Calculated properties

At the r2SCAN level, Pr2Ta2O7Cl2 (C2/m) shows a hole Fröhlich coupling constant of 4.49, a h⁺ polaron binding energy of 319 meV and a ⟨ħω_LO⟩ of 67 meV.
According to PBEsol, In4BP2As3 (R3m) has a density of states within about 0.2 eV of the Fermi energy of 0.045 states/eV per atom, a VRH shear modulus G of 28.15 GPa, an E_Hill of 73.95 GPa, a C11 of 97.38 GPa, a C12 of 49.92 GPa and a C13 of 40.62 GPa.
At the r2SCAN level, CdAlIO6 (P-31c) (at 600 K) shows a lattice thermal conductivity (kL) of 4.1 W/(m·K), an isotope-pure lattice thermal conductivity (LTC) of 4.1 W/(m·K), a κL at 100 nm grain size of 3.3 W/(m·K), a lattice thermal diffusivity αL of 1.3 mm²/s, a heat capacity at constant volume (Cv) of 3.19 MJ/(m³ K) and a mode-heat-capacity-weighted average anharmonic linewidth as a percentage of frequency of 2.2.
According to r2SCAN, Cd2 P3 Sb1 Sn2 (C2, monoclinic) (+3% (010) biaxial strain) has a softest optical mode frequency at q = 0 (negative if unstable) of 52.48 cm⁻¹.
According to MACE-MPA-0+D3(BJ) (machine-learned potential), a neutral O vacancy (site 6 of 6) in MgCdZn4O6 (Pm) (24-atom cell, from the pure elements) has an energy of formation of 3.75 eV.
According to r2SCAN with spin–orbit coupling, holes in CrB-type SrGe (Cmcm) (remark: The undoped crystal's own electrons and holes change the coefficient by 10 μV/K or more up to 10²¹ per cm³ at 300 K, up to 10²¹ at 600 K and up to 10²¹ at 900 K, and the second set's often at heavier doping and lower temperature too. Those values, of which some even have their sign reversed, hang on the overlap, and on giving electrons and holes the same relaxation time. r2SCAN can close a real gap) has a thermoelectric power at 600 K and a carrier density of 1e+18 cm⁻³ of -8 μV K⁻¹, a thermoelectric power at 600 K and a carrier density of 1e+19 cm⁻³ of -8 μV K⁻¹, a thermoelectric power at 600 K and a carrier density of 1e+20 cm⁻³ of -8 μV K⁻¹ and a thermoelectric power at 600 K and a carrier density of 1e+21 cm⁻³ of -8 μV K⁻¹.
According to r2SCAN, Ta2Nb6W (P-1) has a nearest-neighbour spacing d(Nb–Nb) of 2.79 Å, a Nb–W nearest-neighbor distance of 2.79 Å and a Ta–Nb nearest-neighbor distance of 2.84 Å.
At the r2SCAN level, Si on Hf's site next to W on Hf's site in HfZrO4 (Pc) (an ordered alloy) (remark: some electrons of Si_Hf–W_Hf(-3) may be the host's own; some electrons of Si_Hf(-2) may be the host's own) shows an Eb for Si_Hf′′ + W_Hf′ ⇌ (Si_Hf–W_Hf)′′′ (isolated defects minus complex) of 0.46 eV.
According to r2SCAN, half-Heusler TiPtGe (F4̄3m, cubic) (remark: signs depend on the cell's orientation) has a Pockels coefficient r41 of -0.48 pm/V.
According to HSE06, Ge1 O2 (Ima2, orthorhombic) has a calculated E_gap of 5.65 eV. Measurements on Ge1 O2 (rutile, P42/mnm) find a band gap of 4.68 eV (10 K, optical absorption).
At the r2SCAN level, Bi1 Sc1 Se1 (P4/nmm, tetragonal) shows a bulk modulus K of 53 GPa.
According to r2SCAN with HSE06 band edges, a Ga vacancy (V_Ga) in F6 Ga1 K2 Li1 (Fm3̄m, cubic) (Δμ at the growth limit of lowest defect ΔHf) has an E_form at the VBM (q = 0) of 4.34 eV, an E_form at the VBM (q = -2) of 8.75 eV and an E_form at the VBM (q = -3) of 13.92 eV.